## Sr4MnSn3O12 (Im-3m)
r2SCAN+U results
mean atoms-in-molecules (AIM) basin volume for Sr: 16.2 Å^3
mean atoms-in-molecules (AIM) basin volume for Mn: 6.7 Å^3
mean atoms-in-molecules (AIM) basin volume for Sn: 9.0 Å^3
mean atoms-in-molecules (AIM) basin volume for O: 13.1 Å^3

## triclinic C11H8BrN3O (P-1)
r2SCAN+rVV10 results
b-axis electron effective mass: 2.3 m₀
me* at 2° from a: 24 m₀

## ScZr4Pt5Sn5 (R3m)
r²SCAN results
mean atomic volume: 21.6 Å³ per atom

## Sb2TeS5 (Cmcm)
r2SCAN + spin-orbit coupling results
remark: The undoped crystal's own electrons and holes change the coefficient by 10 μV/K or more up to 10¹⁹ per cm³ at 600 K and up to 10²⁰ at 900 K, and the second set's often at heavier doping and lower temperature too. Those values, of which some even have their sign reversed, hang on the gap, and on giving electrons and holes the same relaxation time. r2SCAN usually makes a gap too narrow
ratio of electrical conductivity to relaxation time at 300 K without doping: 0.0021 ×10¹⁸ per Ω m s
ratio of electrical conductivity to relaxation time at 600 K without doping: 0.35 ×10¹⁸ per Ω m s
ratio of electrical conductivity to relaxation time at 900 K without doping: 2.4 ×10¹⁸ per Ω m s

## cubic Cr(100) grown on tetragonal Ba2CaWO6(001)
r2SCAN+rVV10 results
remark: this method failed a lab check: work of separation
work of separation per unit area: 2.60 J m⁻²

## cubic TiGe64 (P-43m)
r²SCAN results
largest site-resolved magnetic moment: 1.40 μ_B
magnetization: 0.02 T
abs((N_↑ − N_↓)/(N_↑ + N_↓)) at EF: 19 %
energy of the lowest non-ferromagnetic order relative to the ferromagnetic state: 9 meV per magnetic atom

## monoclinic Ba2P2Se6 (P21/c), Sb replacing Se, site 4e, (x, y, z) = (0.33, 0.52, 0.26), μ limit with the lowest defect E_form
r2SCAN+rVV10 with HSE06 band edges results
midgap formation energy: 1.56 eV

## orthorhombic Er3Cu4Si4 (Immm)
r²SCAN results
R at λ = 450 nm: 47 %
R at λ = 550 nm: 45 %
R at λ = 633 nm: 50 %
R at λ = 650 nm: 50 %

## orthorhombic CsGdSiS4 (P212121), for T = 300 K
r2SCAN+rVV10 results
lattice contribution to the thermal conductivity: 1.0 W/m-K
κL (isotopically pure): 1.0 W/m-K
lattice thermal conductivity including grain-boundary scattering (100 nm grains): 0.83 W/m-K
thermal diffusivity due to phonons: 0.74 mm²/s
CV/V: 1.38 MJ/(m³ K)
heat-capacity-weighted anharmonic phonon linewidth as a percentage of frequency: 2.0

## tetragonal BaMgRuIn2 (P4/mmm)
r²SCAN results
volume-normalised absorption cross-section of a small spherical particle in water over 400–700 nm: 13 μm²/μm³
volume-normalised absorption cross-section of a small spherical particle in water over 700–1350 nm: 3.6 μm²/μm³

## PdSe2 (C2/c), (110) surface, ending in half a plane of Pd over Se, from the bulk band edges
HSE results
VBM depth below vacuum: 5.59 eV

## orthorhombic KCu2NbSe4 (Ama2), Ho replacing Cu, 4b lattice site, (x, y, z) = (0.25, 0.39, 0.25), growth limit where this defect forms most easily
r2SCAN+rVV10 with HSE06 band edges results
remark: further charges may be stable
defect formation energy ΔHD,q (q = +2, EF = EV): 1.21 eV
defect formation energy ΔHD,q (q = +1, EF = EV): 2.17 eV
defect formation energy ΔHD,q (q = 0, EF = EV): 3.66 eV
defect formation energy ΔHD,q (q = -1, EF = EV): 5.61 eV

## tetragonal Li8N2Se (I41md), Se vacancy
r2SCAN with HSE06 band edges results
remark: further charges may be stable
(2+/+) double donor level above the valence band: 0.98 eV
(2+/+) double donor level below the conduction band: 2.02 eV
(+/0) donor level above the valence band: 1.63 eV
donor ionization energy (+/0): 1.37 eV

## CaAlAsO (P63mc)
r²SCAN results
mean atomic volume: 18.5 Å³ per atom

## tetragonal AgInSnSe4 (I-4), for T = 300 K
r2SCAN+rVV10 results
cubic anharmonic force as a percentage of the harmonic force at classical thermal displacements: 20
four-phonon scattering as a percentage of all scattering of heat-carrying phonons: 19
100 × κC/(κP + κC): 3

## tetragonal ordered BaHf0.5Ti0.5O3 (P4mm), for T = 600 K
r²SCAN results
upper cut-off frequency enclosing 50% of the integrated spectral thermal conductivity κ(ω) for 100 nm grains: 103 cm-1
upper cut-off frequency enclosing 90% of the integrated spectral thermal conductivity κ(ω) for 100 nm grains: 341 cm-1

## Ag2InGaSe4 (I-4), Si on Ga's site, in the growth that favours it most
r2SCAN+rVV10 with HSE06 band edges results
midgap formation energy: 0.41 eV

## monoclinic LaSeO3H (P21/m)
r2SCAN+D4 results
lowest Γ-point phonon frequency excluding acoustic modes (imaginary reported as negative): 35.64 cm-1
orientationally averaged electronic relative permittivity εr,∞: 3.178
static refractive index n(0) averaged over directions: 1.783

## hexagonal Sc2GeSe (P63/mmc)
r²SCAN results
crystal density: 4.753 g cm⁻³
average nearest-neighbor distance: 2.730 angstrom
cell parameter a: 3.864 angstrom
c-axis lattice parameter: 13.05 angstrom
mean bond length between the Se site and its 6 nearest neighbours: 2.837 angstrom

## monoclinic CsMn2InCl6 (C2/c)
r2SCAN+U+rVV10 results
In 5p electron count per atom (filled states): 0.9
Cl 3p electron count per atom (filled states): 5.6
normalized first moment of the occupied Cl 3p projected density of states about the VBM: -3.01 eV

## rhombohedral KPbBr3 (R3c)
HSE results
theoretical min. direct gap: 3.27 eV
theoretical band gap with SOC: 2.12 eV
theoretical Eg^dir (with SOC): 2.13 eV

## tetragonal Y4CoRh3 (P4/mmm)
r²SCAN results
electric field gradient Vzz at Co: 1.38 ×10²¹ V/m²
η of the EFG at Co: 0.00
abs(CQ) for Co: 14.0 MHz
highest-frequency Co NQR line: 3.00 MHz

## tetragonal BaSiN2 (I-42d)
HSE results
theoretical E_gap: 3.30 eV
experiment: BaSiN2 (Cmce): optical gap 4.1 eV (roughly, at an unstated temperature)

## orthorhombic Ba4Sn3O10 (0 1 0) (Cmce), O termination above Ba and Sn
r²SCAN results
occupied surface-state energy relative to the VBM: 0.13 eV
direction-averaged surface stress (tensile positive): 0.7 N/m

## orthorhombic FePd3B4 (Pmm2), ↑↑ spin arrangement
r2SCAN+SOC results
theoretical E_gap: 0.00 eV

## orthorhombic SrYAgSe2S (Cmcm)
r2SCAN + spin-orbit coupling results
thermopower S (undoped, T = 900 K): -234 uV/K

## tetragonal Ba4Cd3Tl (I4/mmm)
r²SCAN results
electric field gradient Vzz at Ba: -1.26 ×10²¹ V/m²
η of the EFG at Ba: 0.81
abs(CQ) for Ba: 7.20 MHz
highest-frequency Ba NQR line: 3.97 MHz
electric field gradient Vzz at Tl: -0.70 ×10²¹ V/m²
η of the EFG at Tl: 0.00

## hexagonal Y5In3S (P63/mcm)
r²SCAN results
plasma energy ħω_p: 1.86 eV
Fermi-surface rms average of vF: 2.37 ×10⁵ m/s
figure of merit ρ0λ: 36.8 ×10⁻¹⁶ Ω m²
smallest intraband plasma frequency: 1.58 eV
maximum plasma frequency: 2.34 eV
ρλ along the most favorable axis: 23.6 ×10⁻¹⁶ Ω m²

## monoclinic KMn4Fe2O11(OH) (C2/m)
r2SCAN+U results
largest site-resolved magnetic moment: 3.92 μ_B
magnetization: 0.11 T
energy of the lowest non-ferromagnetic order relative to the ferromagnetic state: -39 meV per magnetic atom

## triclinic C17H8F3N5 (P-1)
r2SCAN+rVV10 shifted to the HSE06 gap results
direct absorption onset at α = 10 μm⁻¹: 1.56 eV
ideal PCE at 0.5 μm absorber thickness (direct transitions only): 21.7 %

## triclinic C14H26CdN2O14S2 (P-1)
r2SCAN+rVV10 results
energy above the convex hull: 177 meV atom⁻¹
cohesive energy per atom: 4.43 eV/atom
crystal density: 1.88 g cm⁻³

## Ti2NiSb2 (P63/mmc)
r²SCAN results
g(EF): 0.44 per eV per atom